DFT results

* rutile germania, rutile-type starting structure: DFT-PBEsol bulk modulus 229 GPa [experiment: bulk modulus 257.6 GPa (rutile, ultrasonics)]
* monoclinic ScInSi2O7 (C2, #5): DFT-PBEsol bulk modulus 164 GPa
* trigonal BaAlSiH (P3m1, #156): DFT-PBEsol bulk modulus 54 GPa
* tetragonal CsTlPo2 (I4/mcm, #140): r2SCAN+rVV10 bulk modulus 17 GPa
* cubic strontium manganite: SevenNet-l3i5 (machine-learned potential) (remark: not the ground state) bulk modulus 94 GPa [experiment: SrMnO3 (6-layer polytype, P63/mmc): bulk modulus 143.7 GPa (powder, synchrotron XRD in diamond anvil cell)]
* triclinic sodium lithium fluoride Na8Li15F23 (P-1, #2): r2SCAN+rVV10 bulk modulus 38 GPa
* trigonal Au-Cu-In compound AuCuIn2 (P-3m1, #164): DFT-PBEsol bulk modulus 88 GPa
* orthorhombic Mg2H3F (Imma, #74): DFT-PBEsol bulk modulus 60 GPa
* trigonal ordered In0.5Sc0.5N (P3m1, #156): PET-OMat-S (machine-learned potential) bulk modulus 128 GPa
* tetragonal strontium rhodium arsenide SrRh4As3 (P4/mmm, #123): DFT (r2SCAN) bulk modulus 108 GPa
* tetragonal AlSb2O6 (P4_2/mnm, #136): DFT (r2SCAN) bulk modulus 199 GPa
* TaNbC2 (P-6m2): PET-MAD-S 1.6 (machine-learned potential) bulk modulus 245 GPa
* IrPt2B2 (P63/mmc): DFT (r2SCAN) bulk modulus 253 GPa
* trigonal GaBP2 (P3m1, #156): DFT (LDA) bulk modulus 116 GPa
* B2 ScAg (Pm-3m, #221): DFT (LDA) bulk modulus 102 GPa
* Al2SeS (R3m): PET-OMAD-S+D3(BJ) (machine-learned potential) bulk modulus 38 GPa
* monoclinic ScAlB2O6 (C2/c, #15): DFT (r2SCAN) bulk modulus 233 GPa
* tetragonal TiSiC2 (P-4m2, #115): DFT-PBEsol bulk modulus 190 GPa
* tetragonal Zr-Ni-Ir compound Zr4NiIr (I422, #97): DFT (r2SCAN) bulk modulus 133 GPa
* orthorhombic Cd2Zn2Se3S (Fmm2, #42): PET-OMat-S (machine-learned potential) bulk modulus 52 GPa
* wurtzite indium(III) arsenide: DFT (LDA) bulk modulus 61 GPa [experiment: InAs (F-43m): bulk modulus 58 GPa (300 K)]
* cubic Mg2Si (magnesium silicide) (Fm-3m, #225): DFT-PBE bulk modulus 54 GPa [experiment: bulk modulus 55 GPa]
* tetragonal lithium magnesium zinc arsenide Li2MgZnAs2 (P-4m2, #115): DFT-PBEsol bulk modulus 54 GPa
* wurtzite magnesium sulphide: DFT-PBEsol bulk modulus 58 GPa [experiment: MgS (Fm-3m): bulk modulus 78.9 GPa (powder, high-pressure equation of state)]